First-principles data

tetragonal La5GaTe8 in I-4 by r2SCAN+rVV10 and r2SCAN (remark: signs depend on the cell's orientation) → piezoelectric stress constant (e14) -0.35 C/m², piezoelectric stress constant (e15) -0.42 C/m², piezoelectric stress constant (e31) -0.29 C/m², piezoelectric stress constant (e36) -0.43 C/m²
SiO2 in P212121 by r2SCAN shifted to the HSE06 gap → refractive index extrapolated to infinite wavelength 1.45, high-frequency dielectric constant 2.10, refractive index at 589 nm 1.46, Δn(λ → ∞) 0.002, birefringence value (Δn) at λ = 589 nm 0.002, Abbe's number 90 [experiment: SiO2 (phase not stated): refractive index 1.54 (powder, filler pigment); SiO2 (α-quartz, P3121): electronic permittivity 2.4, size of the birefringence 0.0092 (single crystal, at 550 nm)]
triclinic C16H11ClO in P1, uniaxial [010] strain of +0.75% by PET-OMat-S+D3(BJ) (machine-learned potential) → average volume per atom 10 Å³/atom [experiment: unstrained C16H11ClO (P1): volume 10.22 Å³/atom (100 K, diffraction)]
film of SrAgP(10-14) (P63/mmc) on TiO2(100) (P42/mnm), coincidence cell 3 by r2SCAN+rVV10 → work of separation 0.761 J/m², shortest distance across the interface 2.13 Å, interfacial dipole energy -2.10 eV